Compound	Symmetry	System	measured	Method	Result
Ba2 Ga1 Ge1 P1	P2$_{1}$/m	(10-1) slab	-	DFT (r2SCAN)	γ$_{surf}$ 0.47 J/m²
MnCo$_{3}$ intermetallic	P-6m2	-	Co0.75Mn0.25 (alloy, Fm-3m): saturation moment per atom 0.5 μB (magnetisation)	DFT (r2SCAN)	net spin moment 2.20 μ_B/atom
In$_{0.125}$Al$_{0.875}$As$_{0.125}$Sb$_{0.875}$–GaSb heterointerface on a (001) GaSb substrate	-	-	-	HSE06 with spin–orbit coupling	CBM of GaSb relative to In$_{0.125}$Al$_{0.875}$As$_{0.125}$Sb$_{0.875}$ -0.437 eV; VBM of In$_{0.125}$Al$_{0.875}$As$_{0.125}$Sb$_{0.875}$ relative to GaSb -0.421 eV; calculated band gap of In$_{0.125}$Al$_{0.875}$As$_{0.125}$Sb$_{0.875}$ 1.447 eV; calculated band gap of GaSb 0.589 eV
FeIr$_{3}$ intermetallic	Pm-3m	-	-	DFT (r2SCAN)	first-neighbor distance r(Fe–Ir) 2.69 Å